Laboratory data

According to lab measurements, Ce (Fm-3m) has a bulk modulus of 20 GPa.